At the DFT (r2SCAN) level, SrAgIn4 (Cmcm) shows an interband imaginary permittivity ε″ at 0.5 eV of 114, an interband imaginary permittivity ε″ at 0.75 eV of 79, an interband imaginary permittivity ε″ at 1 eV of 64, an interband imaginary permittivity ε″ at 1.25 eV of 48, an interband imaginary permittivity ε″ at 1.5 eV of 37 and an interband imaginary permittivity ε″ at 2 eV of 20. According to r2SCAN+rVV10, Ag3AuTe2 (P-1) has an average volume per atom of 23 Å^3/atom. Measurements on Ag3AuTe2 (I4132) find a volume of 23.37 Å³/atom (diffraction). According to DFT (r2SCAN), InZrTaN4 (Pnma) has an average volume per atom of 13 Å^3/atom. At the DFT (r2SCAN) level, NbRh4Zn3 (P4/mmm) shows an unscreened free-electron (Drude) plasma energy of 3.71 eV, a minimum Drude plasma frequency over polarization directions of 3.51 eV, a lowest plasmon energy ħω_pl of 13.98 eV, a solar absorptance of an opaque sample of 44 %, a daylight transmission at 10 nm thickness of 15 % and an energy width ΔE of the hyperbolic window of 0.00 eV.